Simulation summary

## V4Ni5 (I4/mmm), Zn substituting for Ni (next to 8 Ni and 4 V), 1 in 15
HISS results
density of states within about 0.4 eV of the Fermi energy: 0.561 states/eV per atom

## glassy yttrium-oxygen (40 at.% Y and 60 at.% O), Si<sub>Y</sub> defect, mean across sites
HSE06 results
remark: this method missed its lab check; a learned potential made the glass; only 1 of 5 sites gave a value
vertical charge transition level above the VBM, charge 0 to +1: 0.91 eV
vertical defect level below E<sub>c</sub>, charge state 0 to +1: 4.24 eV
vertical charge transition level above the VBM, charge 0 to -1: 4.63 eV
vertical defect level below E<sub>c</sub>, charge state 0 to -1: 0.53 eV

## RbAuC<sub>2</sub> (P4<sub>2</sub>/mmc, tetragonal)
G0W0+BSE results
E<sub>B</sub> of the lowest-lying direct exciton: 0.754 eV
lowest dipole-allowed exciton energy: 3.033 eV
refractive index at 589 nm including excitonic effects: 2.211

## BaZnTe2O7 (Ama2)
PBEsol results
cell volume per atom: 14 Å^3/atom
measured: volume = 14.12 Å³/atom (296 K, diffraction)

## ordered Mg<sub>0.5</sub>Hg<sub>0.5</sub>C<sub>2</sub>N<sub>2</sub>S<sub>2</sub> (I-4, tetragonal)
HSE06 results
calculated bandgap energy: 3.6 eV

## Ba<sub>6</sub>Te<sub>5</sub>Se (C2/m, monoclinic), hole-type charge carriers
HSE06 + SOC results
Seebeck coefficient α for a doping density of 1e+18/cm³ at 600 K: 583 μV K⁻¹
Seebeck coefficient α for a doping density of 1e+19/cm³ at 600 K: 386 μV K⁻¹
Seebeck coefficient α for a doping density of 1e+20/cm³ at 600 K: 201 μV K⁻¹
Seebeck coefficient α for a doping density of 1e+21/cm³ at 600 K: 74 μV K⁻¹

## Zr<sub>5</sub>Zn<sub>3</sub> (P4/mmm, tetragonal)
r2SCAN results
cell volume per atom: 20 Å^3/atom

## baddeleyite-type hafnium dioxide, (N<sub>O</sub>–Ca<sub>Hf</sub>) defect complex
HSE06 results
(+3/+2) defect level above the top of the valence band: 0.89 eV
(+3/+2) defect level below the bottom of the conduction band: 4.80 eV
(+2/+1) defect level above the top of the valence band: 1.73 eV
(+2/+1) defect level below the bottom of the conduction band: 3.96 eV
(+1/0) defect level above the top of the valence band: 2.04 eV
(+1/0) defect level below the bottom of the conduction band: 3.65 eV

## In4Ga3Te6Se (P-1)
LDA results
density of states within about 0.4 eV of the Fermi energy: 0.449 states/eV per atom

## Ta<sub>2</sub>RhC (R-3m, rhombohedral)
r2SCAN results
tantalum 5d density of states at the Fermi energy per eV per tantalum atom: 0.45
rhodium 4d density of states at the Fermi energy per eV per rhodium atom: 0.53
carbon 2p density of states at the Fermi energy per eV per carbon atom: 0.057

## GeV<sub>2</sub>S<sub>4</sub> (P-3m1, trigonal)
HSE06 results
calculated bandgap energy: 1.6 eV

## PrBi<sub>2</sub>O<sub>4</sub>I (P4/mmm, tetragonal), calculated at 300 K
r2SCAN results
intragrain lattice thermal conductivity along a for a grain size of 100 nm: 5.5 W/(m K)
lattice contribution to the thermal conductivity along b within one grain of size 100 nm: 5.5 W/(m K)
lattice thermal conductivity κ<sub>L</sub> of an individual 100 nm crystallite along the c axis: 0.75 W/(m K)

## GaSiO<sub>3</sub> (P-31m, trigonal)
BEEF-vdW results
average electron effective mass: 0.38 m₀

## CsHg(CO<sub>3</sub>)<sub>2</sub> (C2/c, monoclinic)
r2SCAN results
number of 2p electrons per oxygen atom in filled states: 4.7
E<sub>F</sub>-referenced center of mass of the occupied O 2p partial DOS: -3.39 eV

## alpha-titanium
BLYP results
elastic stiffness c33: 172 GPa
elastic stiffness c44: 37.9 GPa
elastic stiffness c66: 44.8 GPa
measured: C33 = 180.7 GPa (α, hexagonal close-packed, single crystal, 298 K, adiabatic), C44 = 46.7 GPa (hexagonal, single crystal, 293 K), C66 = 35.2 GPa (hexagonal, single crystal, 298 K)

## Ba4CaInAl5 (P-6m2)
r2SCAN results
interband part of Im ε(ω) at a photon energy of 0.5 eV: 37
interband part of Im ε(ω) at a photon energy of 0.75 eV: 33
interband part of Im ε(ω) at a photon energy of 1 eV: 32
interband part of Im ε(ω) at a photon energy of 1.25 eV: 29
interband part of Im ε(ω) at a photon energy of 1.5 eV: 16
interband part of Im ε(ω) at a photon energy of 2 eV: 16

## cubic indium sesquioxide, (F<sub>i</sub>–Sn<sub>In</sub>) defect complex
PBE0 results
remark: Sn_In–F_i(+1) is lower with its parts further apart
(+1/0) defect level above the top of the valence band: 0.80 eV

## Cd<sub>3</sub>BeO<sub>4</sub> (Pmn2<sub>1</sub>, orthorhombic)
r2SCAN results
calculated bandgap energy: 0.9 eV

## CdSiSb2 (I-42d), Sb on Si's site, in the growth that favours it most
r2SCAN+rVV10 with HSE06 band edges results
remark: further charges may be stable
formation energy in the +1 charge state with the Fermi level at the valence band maximum: 0.14 eV
formation energy in the 0 charge state with the Fermi level at the valence band maximum: 0.92 eV
formation energy in the -1 charge state with the Fermi level at the valence band maximum: 1.64 eV
formation energy in the -2 charge state with the Fermi level at the valence band maximum: 2.92 eV
formation energy in the -3 charge state with the Fermi level at the valence band maximum: 4.20 eV

## Zn<sub>3</sub>Te<sub>2</sub>Se (Cc, monoclinic), Vac<sub>Se</sub> defect
r2SCAN+rVV10 with HSE06 band edges results
(+2/0) defect level above the top of the valence band: 0.83 eV
(+2/0) defect level below the bottom of the conduction band: 1.40 eV
(0/-2) defect level above the top of the valence band: 1.56 eV
(0/-2) defect level below the bottom of the conduction band: 0.67 eV

## CuZn<sub>5</sub> (P-62m, hexagonal)
Meep, on r2SCAN+rVV10 results
wire-grid polarizer extinction ratio at 365 nm: 32.5 dB
WGP transmission T (λ = 365 nm): 79 %

## Ni2AuSn (Cmcm)
PBEsol results
wavenumber of the lowest-lying optical phonon at the Brillouin zone centre (negative if imaginary): 54.01 1/cm
EPC constant λ: 0.304
electron mean free path (EMFP) at room temperature: 7.751 nm

## RbPbTbBr<sub>6</sub> (P-31c, trigonal)
r2SCAN+rVV10 results
electron eff. mass (ab plane): 4.2 m₀
effective mass of electrons along the crystallographic c axis: 10 m₀

## P63/mmc Ho(10-11) on F-43m ScAuSn(110)
r2SCAN+rVV10 with HSE06 band edges results
remark: this method failed a lab check: a barrier's change between two metals on one substrate; 4f levels left out
Schottky barrier to the conduction band: 0.24 eV
Schottky barrier to the valence band: -0.08 eV

## NaLi<sub>2</sub>PuBr<sub>8</sub> (P-1, triclinic)
r2SCAN+rVV10 results
cell volume per atom: 30 Å^3/atom

## MgBe2As2 (P-3m1), holes
r2SCAN + SOC results
remark: The undoped crystal's own electrons and holes change the coefficient by 10 μV/K or more up to 10¹⁸ per cm³ at 900 K, and the second set's often at heavier doping and lower temperature too. Those values hang on the gap, and on giving electrons and holes the same relaxation time. r2SCAN usually makes a gap too narrow. HSE06 gives these bands a gap of 0.84 eV
highest power factor normalised by the relaxation time at room temperature: 5.1 ×10¹⁰ W/(m K² s)
highest power factor normalised by the relaxation time at 600 K: 18 ×10¹⁰ W/(m K² s)
highest power factor normalised by the relaxation time at 900 K: 36 ×10¹⁰ W/(m K² s)

## LiMg2SbP (Immm)
r2SCAN results
minimum plasma frequency over polarization directions: 0.14 eV
second-highest principal plasma energy divided by the highest: 0.48
solar-weighted absorptance of a planar surface: 62 %
quasi-static Q<sub>LSPR</sub> (−ε<sub>1</sub>/ε<sub>2</sub>) at 1064 nm: 1.05
optical reflectance for 1064 nm light: 39 %
1064 nm reflectivity contrast between light polarizations: 85 points

## Ca<sub>2</sub>Cu<sub>4</sub>Ga<sub>5</sub> (Immm, orthorhombic)
r2SCAN results
calcium 3d density of states at the Fermi energy per eV per calcium atom: 0.38
copper 3d density of states at the Fermi energy per eV per copper atom: 0.090
gallium 4s density of states at the Fermi energy per eV per gallium atom: 0.048
gallium 4p density of states at the Fermi energy per eV per gallium atom: 0.35

## Sr2FeOsO6 (Fm-3m)
r2SCAN+U results
average electron effective mass: 1.60 m₀

## Li3OsCl8 (C222)
r2SCAN results
magnitude of the Os spin magnetic moment with spin-orbit coupling: 1.51 μ_B

## K<sub>3</sub>NbSe<sub>4</sub> (I-43m, cubic)
TPSSh results
calculated smallest direct gap: 2.420 eV

## δ-GaSe (P63mc)
r2SCAN+rVV10 results
magnetic moment: 0.0 μB/atom